DFT-PBEsol gives ordered Cs₀.₅K₁.₅S (P-4m2, tetragonal) (remark: without LO-TO splitting) a top zone-centre optical mode of 182 1/cm. DFT-r2SCAN predicts that Ti₃Cu₄In₂ (P-3m1, trigonal) has a perceptual lightness L* of 75, an a* of 0.00, a b* of 1 and a chroma in the CIE L*a*b* colour space of 1. r²SCAN+rVV10 gives CaY₅Bi₆ (C2/m, monoclinic) a reflection dip wavelength λ_dip of 570 nm and a reflectance at the dip of 34 %. DFT-r2SCAN predicts that the (110) surface plane of Sc₂RuCo (Fm-3m, cubic) (11.0 Å film) has an E_vac − E_F of 3.98 eV. r²SCAN+rVV10 predicts that InAlSe2 (I4/mcm) (at 600 K) has a phonon frequency below which 50% of the heat is carried of 65 1/cm and a phonon frequency below which 90% of the heat is carried of 185 1/cm. vdW-DF-cx predicts that trirutile cobalt antimonate has a formation energy per atom of -1.32 eV per atom. DFT-r2SCAN gives Ti6C2O2N (C2/m) (remark: metallic, and in good metals electrons carry most of the heat) a ratio of bulk to shear moduli (K/G) of 1.68, a P-wave velocity V_P of 8.76 km s⁻¹, a speed of sound (transverse waves) of 5.05 km s⁻¹, an average acoustic velocity of 5.60 km s⁻¹, a Debye temp. of 759 K and a theoretical minimum κ_L of 2.2 W/m·K. HSE06 with spin–orbit coupling gives conduction-band electrons in ordered Sr₀.₇₅Ca₀.₂₅F₂ (I4/mmm, tetragonal) a Seebeck coefficient α for a doping density of 1e+18/cm³ at 900 K of -556 μV/K, a Seebeck coefficient α for a doping density of 1e+19/cm³ at 900 K of -359 μV/K and a Seebeck coefficient α for a doping density of 1e+20/cm³ at 900 K of -173 μV/K. PET-OMAD-S (machine-learned potential) gives ordered InP₀.₄As₀.₆ (Cm, monoclinic) a wavenumber of the lowest-lying optical phonon at the Brillouin zone centre (negative if imaginary) of 48.60 1/cm. r²SCAN+rVV10 predicts that FrCmSe4 (P4/nbm) has an electron effective mass in the ab plane of 0.36 m0 and an electron effective mass along c of 2.3 m0. r²SCAN with HSE06 band edges predicts that lithium at the zinc position in double perovskite lanthanum zinc titanate (in the growth that favours it most) has an E_f(q = +1, E_F = E_VBM) of 0.87 eV and an E_f(q = -1, E_F = E_VBM) of 1.67 eV. DFT-r2SCAN predicts that Sc₆C₃S₂ (C2/m, monoclinic) has a mean Bader effective charge Q_B of Sc of 1.65 e, a mean Bader effective charge Q_B of C of -2.28 e and a mean Bader effective charge Q_B of S of -1.53 e. r²SCAN+rVV10 gives BaGe2O5 (Cmce) a largest principal value of the r2SCAN BTE lattice thermal conductivity tensor at room temperature of 7.61 W/m·K. When TiPd3 (Pm-3m) is measured, the volume is 13.94 Å³/atom (diffraction). optB88-vdW predicts that D024 TiPd₃ (P6₃/mmc, hexagonal) has an atomic volume of 15.1 Å³ per atom. r²SCAN+rVV10 predicts that Ba₂BiSnTe₅ (Cmc2₁, orthorhombic) has a Ba 5p PDOS per atom integrated over occupied states of 6.0, a barium 5p band centre (filled states only, Fermi level at zero) of -14.11 eV, a Bi 6s PDOS per atom integrated over occupied states of 2.0, a bismuth 6s band centre (filled states only, Fermi level at zero) of -11.64 eV, a Bi 6p PDOS per atom integrated over occupied states of 2.5 and a Sn 5s PDOS per atom integrated over occupied states of 1.6. DFT-r2SCAN predicts that Mg₃Al₁₁ (Immm, orthorhombic) has a real relative permittivity (n² − k²) at 633 nm of -41 and an imaginary relative permittivity (2nk) at 633 nm of 33. r²SCAN+U gives K2MnP2O7 (P21/c) a C11 of 129 GPa, a C12 of 49.7 GPa, a C13 of 32.1 GPa, a C22 of 112 GPa, a C23 of 22.3 GPa and a C33 of 110 GPa. DFT-r2SCAN gives the (110) surface of α-PbO2-type GeO2 (Pbcn) a surface energy γ of 1.44 J m⁻². SCAN+rVV10 gives PbS₂ (lead(IV) sulfide) (I4/mcm, tetragonal) a formation energy per atom of -0.41 eV per atom. DFT-r2SCAN gives TiFeAl (Cmcm) a mean Fe spin magnetic moment including the spin polarization it induces of 1.34 Bohr magnetons. DFT-r2SCAN predicts that Rb₂Pa(PO₄)₂ (P-3, trigonal) has a formation energy relative to the convex hull of 0.0 meV atom⁻¹, an E_coh of 5.69 eV per atom, a density of 4.06 g cm⁻³ and an energy of formation including the spin-orbit interaction of -2.819 eV per atom. r²SCAN+U gives Ca₂CrVO₇ (Cm, monoclinic) a μ_Cr of 0.76 Bohr magnetons. r²SCAN+rVV10 predicts that K₂Cd(SeCN)₄·2H₂O (C2/c, monoclinic) has an average Bader volume per K atom of 21.0 Å^3, an average Bader volume per Cd atom of 19.4 Å^3, an average Bader volume per C atom of 11.8 Å^3, an average Bader volume per O atom of 19.4 Å^3, an average Bader volume per N atom of 22.7 Å^3 and an average Bader volume per H atom of 2.2 Å^3. DFT-PBEsol gives the (110) surface of BaZnIn4 (Cmcm) (9.0 Å film) a surface energy γ of 0.62 J m⁻².